{"formula": "Fe2 Ge2 Y1", "sg": "I4/mmm", "case": "lattice fixed to that of YPt2Ge2", "xc": "PBEsol+DMFT", "Sommerfeld coefficient γ [mJ/(mol K²)]": 37.720, "measured": "unstrained Fe2 Ge2 Y1 (I4/mmm): Sommerfeld coefficient = 100 mJ/(mol K²) (roughly)"}
{"formula": "Ge2 Ni2 Ru1 W1", "sg": "P4mm", "xc": "PBEsol+DMFT", "Sommerfeld coefficient γ [mJ/(mol K²)]": 22.992}
{"formula": "Mn1 Sb2 Zr5(100) surface", "sg": "I4/mcm", "case": "thickness t = 11.0 Å", "xc": "PBEsol+DMFT", "Sommerfeld coefficient γ [mJ/(mol K²)]": 25.128}
{"formula": "As1 Ti1 Zr1", "sg": "I4/mmm", "xc": "PBEsol+DMFT", "Sommerfeld coefficient γ [mJ/(mol K²)]": 4.347}
{"formula": "Co1 Ni2 Ru1", "sg": "Imm2", "xc": "PBEsol+DMFT", "Sommerfeld coefficient γ [mJ/(mol K²)]": 30.536}
{"formula": "Mo2GaC MAX phase", "sg": "P63/mmc", "case": "(0001) in-plane biaxial strain of +1%", "xc": "PBEsol+DMFT", "Sommerfeld coefficient γ [mJ/(mol K²)]": 5.904}
{"formula": "Al3 Co2 Pt1", "sg": "P2/m", "xc": "PBEsol+DMFT", "Sommerfeld coefficient γ [mJ/(mol K²)]": 7.530}
{"formula": "TiTaMo4", "sg": "F-43m", "xc": "PBEsol+DMFT", "Sommerfeld coefficient γ [mJ/(mol K²)]": 10.350}